| formula | space group | method | result | measured |
|---|---|---|---|---|
| scheelite calcium tungstate | - | HSE06 | theoretical least direct gap 5.69 eV | - |
| C₁₂H₂₂B₁₂Cl₁₂N₄ | P1̄ | HSE06 | theoretical least direct gap 4.76 eV; theoretical band gap with spin-orbit coupling 4.70 eV | - |
| CsAgCO₃ | Ibca | HSE06 | theoretical least direct gap 4.03 eV; theoretical band gap with spin-orbit coupling 4.02 eV | - |
| K6(SeO5)(SeO4) | P41212 | HSE06 | theoretical least direct gap 3.75 eV; theoretical band gap with spin-orbit coupling 3.75 eV | - |
| Zn₂SnSiN₄ | Pc | HSE06 | theoretical least direct gap 2.98 eV | - |
| CsSrSbBr₆ | P312 | r2SCAN+rVV10 | theoretical least direct gap 3.28 eV; theoretical band gap with spin-orbit coupling 3.01 eV | - |
| Li₄Al₃Ge₃O₁₂Br sodalite | - | r²SCAN | theoretical least direct gap 4.48 eV | - |
| SrSiS₃ | C2/m | HSE06 | theoretical least direct gap 4.00 eV; theoretical band gap with spin-orbit coupling 3.63 eV | - |
| BiIF2 | P3m1 | r2SCAN+rVV10 | theoretical least direct gap 1.58 eV | - |
| RbLi2Cd2F7 | I4/mmm | HSE06 | theoretical least direct gap 7.02 eV; theoretical band gap with spin-orbit coupling 5.43 eV | - |
| Eu₃P₆O₆N₈ | P3̄ | HSE06 | theoretical least direct gap 3.62 eV | - |
| Zn₄B₆O₁₃ | I4̄3m | HSE06 | theoretical least direct gap 5.66 eV; theoretical band gap with spin-orbit coupling 5.48 eV | band gap 5.82 eV (powder, absorption spectroscopy), band gap 5.8 eV |